{"compound": "RbTiBr3", "space_group": "P-1", "method": "r2SCAN+U+rVV10", "energy above hull [meV/atom]": 0.0, "density [g/cm³]": 4.02}
{"compound": "RbSbO2", "space_group": "C2/c, no. 15", "method": "r²SCAN", "volume [Å³/atom]": 21.1}
{"compound": "BaMnSn2Br8", "space_group": "P-1", "method": "r2SCAN+U+rVV10", "formation energy [eV/atom]": -1.31}
{"compound": "Pt2Y2Ge", "space_group": "C2/c, no. 15", "method": "r²SCAN", "states at Fermi level with spin-orbit coupling [per eV per atom]": 0.53}
{"compound": "LaK2IO6", "space_group": "Fm-3m, no. 225", "method": "r²SCAN", "mean Bader charge (K) [e]": 0.86, "mean Bader charge (La) [e]": 2.20, "mean Bader charge (I) [e]": 3.68, "mean Bader charge (O) [e]": -1.27}
{"compound": "P (phosphorus)", "space_group": "P-3m1, no. 164", "system": "(0001)-oriented surface, terminated by P over P", "method": "r2SCAN+rVV10", "surface energy [J/m2]": 0.14}
{"compound": "Al3CoZr3Ge2", "space_group": "P-62m, no. 189", "method": "r²SCAN", "interband ε2 (3 eV)": 19, "interband ε2 (5 eV)": 13}
{"compound": "ScPd3(110) on a Na2S5(110) substrate", "method": "r2SCAN+rVV10", "shortest distance across [Å]": 2.25, "interface dipole [eV]": 0.417}
{"compound": "CuScSeTe", "space_group": "R3m", "method": "PET-OMat-S (machine-learned potential)", "lowest optical phonon at the zone centre (negative if imaginary) [cm⁻¹]": 23.74}
{"compound": "CoFe5", "space_group": "Cmmm, no. 65", "method": "r²SCAN", "volume [Å³/atom]": 11.6}
{"compound": "Ti2TaC2", "space_group": "C2/c", "method": "r²SCAN", "unscreened plasma energy of free electrons [eV]": 3.99, "least unscreened plasma energy over polarisations [eV]": 3.17, "lowest plasmon [eV]": 18.37, "sunlight absorbed by an opaque piece [%]": 48, "daylight through a 10 nm film [%]": 27, "width of hyperbolic range [eV]": 0.00}
{"compound": "AuSn2Sb", "space_group": "R-3m", "system": "+3% biaxial strain in the (0001) plane, other dimensions held", "method": "PBEsol", "calculated band gap [eV]": 0.00}
{"compound": "LaAlO3 (LAO)", "space_group": "R-3c, no. 167", "system": "diffusion of the N_O-V_O complex, rhombohedral, +1 charge state", "method": "HSE06", "migration barrier (in all three dimensions) [eV]": 1.21, "top of the highest hop in which the guest moves [eV]": 1.21}
{"compound": "OsAgCl5", "space_group": "C2/c, no. 15", "method": "r2SCAN+rVV10", "hole mass (at 5° from c) [m_e]": 3.6, "hole mass (along b) [m_e]": 9.0, "hole mass (at 5° from the normal to the bc plane) [m_e]": 14}
{"compound": "NiSO4 (nickel(II) sulfate)", "space_group": "P2_1/m, no. 11", "system": "evaluated at temperature T = 300 K", "method": "r2SCAN+U+rVV10", "cubic forces at classical thermal displacements percent of harmonic": 13, "four phonon percent of heat carrying phonons scattering": 8, "tunnelling percent of conductivity": 3}
{"compound": "MnN (manganese mononitride)", "space_group": "P-1, no. 2", "method": "r²SCAN", "largest spin moment within a sphere [μB]": 3.04, "best other order less best altermagnet [meV per magnetic atom]": -49, "observed": "MnN (theta-MnN, tetragonally distorted NaCl type, I4/mmm): ordered moment = 3.3 μB (for Mn, 300 K, neutron powder diffraction)"}
{"compound": "Sn2PuLiSe4", "space_group": "P2/m, no. 10", "method": "r2SCAN+rVV10", "electron mass (along [101]) [m_e]": 3.1, "electron mass (along b) [m_e]": 3.6, "electron mass (along [10−1]) [m_e]": 23}
{"compound": "GaIrV3Te8", "space_group": "R3m, no. 160", "method": "PBEsol+DMFT", "largest lasting moment of a d shell in the paramagnet [μB]": 0.917, "largest instantaneous moment of a d shell [μB]": 2.071, "mass enhancement of the quasiparticles": 2.095}
{"compound": "Sn6NiDy2", "space_group": "Cmmm, no. 65", "method": "r²SCAN", "interband ε2 (3 eV)": 18, "interband ε2 (5 eV)": 7.8}
{"compound": "NiZrP2", "space_group": "P4/nmm, no. 129", "method": "r²SCAN", "electron phonon coupling lambda": 0.33, "three lowest branches share of lambda [%]": 26, "superconducting temperature [K]": 0.00, "superconducting temperature anisotropic [K]": 0.11, "Sommerfeld coefficient with phonon enhancement [mJ/(K² mol of formula units)]": 2.9, "states of both spins at Fermi level [per eV per atom]": 0.24}
{"compound": "Tb7RhI12", "space_group": "R-3", "method": "r2SCAN+rVV10 shifted to the HSE06 gap", "refractive index at 589 nm (across c)": 2.27, "refractive index at 589 nm (along c)": 2.58}
{"compound": "ZnAu2GeTe4", "space_group": "I-4, no. 82", "method": "PBEsol+D3(BJ)", "remark": "doubtful: it includes the strain energy of another functional's geometry", "formation energy [eV/atom]": 0.00}
{"compound": "Zr6IrBi2", "space_group": "P-62m", "method": "r²SCAN", "states at the Fermi level per eV per atom of its element (Zr 4d)": 0.75, "states at the Fermi level per eV per atom of its element (Ir 5d)": 0.30, "states at the Fermi level per eV per atom of its element (Bi 6s)": 0.005, "states at the Fermi level per eV per atom of its element (Bi 6p)": 0.052}
{"compound": "PaK3Ge2O8", "space_group": "P-3m1, no. 164", "method": "r²SCAN", "energy above hull [meV/atom]": 42, "cohesive energy [eV/atom]": 5.22, "density [g/cm³]": 4.54, "formation energy with spin-orbit coupling [eV/atom]": -2.410}